Simulation summary

r2SCAN gives Cd4AuPdLi2 (space group No. 123) an ε1 at 633 nm of -14 and an imaginary part of the dielectric function at 633 nm of 4.6.
r2SCAN gives a (1 1 0)-oriented surface of HgSr2Ge (space group No. 225) (13.6 Å thick) a calculated VBM–CBM gap of 0.00 eV.
r2SCAN + SOC gives Sr3Tl2O6 (space group No. 55) a hole-band spin splitting of 0.00 meV, a valence-band spin-splitting coefficient α of 0.00 eV Å, a SOC-induced conduction-band spin splitting of 0.00 meV and a CB spin-splitting coefficient α of 0.00 eV Å.
r2SCAN gives Cd2GeAs4 (space group No. 62) a volume of 24.8 Å^3/atom. Experimentally, Cd2GeAs4 (Pnma) has a volume of 24.12 Å³/atom (diffraction).
r2SCAN gives Mg2CuIn2 (space group Ibam) a shortest Mg–Cu bond length of 2.71 angstrom and a shortest Cu–In bond length of 2.72 angstrom.
r2SCAN gives InCdAgF6 (space group No. 102) an Ag 4d orbital occupancy per atom of 10, a centre of gravity of the occupied Ag 4d states with respect to the top of the valence band of -0.74 eV, a Cd 4d orbital occupancy per atom of 10, a centre of gravity of the occupied Cd 4d states with respect to the top of the valence band of -7.00 eV, an In 5s orbital occupancy per atom of 0.4 and a centre of gravity of the occupied In 5s states with respect to the top of the valence band of -6.67 eV.
r2SCAN+rVV10 predicts that the GaO2H (100)/Gd2O3 (110) interface has an ideal work of separation of 1.05 J m-2, a minimum atom–atom distance between film and substrate of 1.02 angstrom and a potential step due to the interface dipole of 1.69 eV.
r2SCAN gives Eu3Ge5 (space group No. 63) an elastic modulus c44 of 34.6 GPa, an elastic modulus c55 of 36.9 GPa and an elastic modulus c66 of 37.9 GPa.